We ran PBEsol+DMFT on AuInNi$_{2}$ (#123) and found that its γ$_{el}$ is 3.424 mJ/(mol K²).

We ran PBEsol+DMFT on AlGaLaMn$_{2}$Si (#99) and found that its γ$_{el}$ is 46.662 mJ/(mol K²).

We ran PBEsol+DMFT on AsCdNi$_{5}$ (#123) and found that its γ$_{el}$ is 15.071 mJ/(mol K²).

When LaRh$_{4}$Si$_{4}$Sm (#65) is calculated with PBEsol+DMFT, the γ$_{el}$ is 13.43 mJ/(mol K²).

When ErTiSi (P4/nmm) (+2.4% biaxial strain in the (110) plane) is calculated with PBEsol+DMFT, the γ$_{el}$ is 7.359 mJ/(mol K²).

When ordered Hf$_{0.5}$Zr$_{0.5}$Mn$_{2}$ (#216) (uniaxial strain ε = +0.5% along [110]) is calculated with PBEsol+DMFT, the γ$_{el}$ is 26.574 mJ/(mol K²).

We ran PBEsol+DMFT on NbPd$_{2}$ (#71) (uniaxial strain ε = +3% along [100]) and found that its γ$_{el}$ is 4.596 mJ/(mol K²).

When FeMn$_{4}$Ta$_{5}$ (#123) is calculated with PBEsol+DMFT, the γ$_{el}$ is 13.41 mJ/(mol K²).

When CrRu$_{2}$ (#139) is calculated with PBEsol+DMFT, the γ$_{el}$ is 13.638 mJ/(mol K²).

We ran PBEsol+DMFT on N$_{2}$ScTi$_{2}$ (#71) and found that its γ$_{el}$ is 7.015 mJ/(mol K²).

We ran PBEsol+DMFT on AlFe$_{6}$Ga$_{2}$ (#12) and found that its γ$_{el}$ is 235.62 mJ/(mol K²).

When Hf4VSSe9 (P3m1) (on the lattice of Hf4ZrSSe9) is calculated with PBEsol+DMFT, the γ$_{el}$ is 86.55 mJ/(mol K²).

We ran PBEsol+DMFT on Mo$_{2}$PSi (#14) ((2,2) superlattice) and found that its γ$_{el}$ is 6.272 mJ/(mol K²).

When AlGe$_{2}$LaTi (#119) is calculated with PBEsol+DMFT, the γ$_{el}$ is 9.520 mJ/(mol K²).

We ran PBEsol+DMFT on CuTi2Sb3 (P-4m2) (+3.6% shear strain between [100] and [001]) and found that its γ$_{el}$ is 15.096 mJ/(mol K²).

When TiAl3-type Pt$_{3}$V (uniaxial strain ε = -1% along [001]) is calculated with PBEsol+DMFT, the γ$_{el}$ is 16.116 mJ/(mol K²).

We ran PBEsol+DMFT on CCoHo (#131) (pressure: 2.5 GPa) and found that its γ$_{el}$ is 16.050 mJ/(mol K²).

We ran PBEsol+DMFT on MgTi2Ir (Fm-3m) and found that its γ$_{el}$ is 12.040 mJ/(mol K²).

When merenskyite (palladium ditelluride) (PdTe2) is calculated with PBEsol+DMFT, the γ$_{el}$ is 3.549 mJ/(mol K²). Experimentally, PdTe2 (P-3m1) has a Sommerfeld coefficient of 6 mJ/(mol K²) (from 0.4 to 3 K, from the normal state's heat capacity, on a single crystal).

When NbSb$_{2}$Si$_{2}$Zr (#99) is calculated with PBEsol+DMFT, the γ$_{el}$ is 3.942 mJ/(mol K²).

When Hf6NiSb2 (P-62m) is calculated with PBEsol+DMFT, the γ$_{el}$ is 13.770 mJ/(mol K²).

When CoHf$_{6}$S$_{2}$ (#189) is calculated with PBEsol+DMFT, the γ$_{el}$ is 12.033 mJ/(mol K²).

We ran PBEsol+DMFT on Nb2PtNi (P4/mmm) and found that its γ$_{el}$ is 7.436 mJ/(mol K²).

When NbNiIrPt (Pmmm) is calculated with PBEsol+DMFT, the γ$_{el}$ is 3.520 mJ/(mol K²).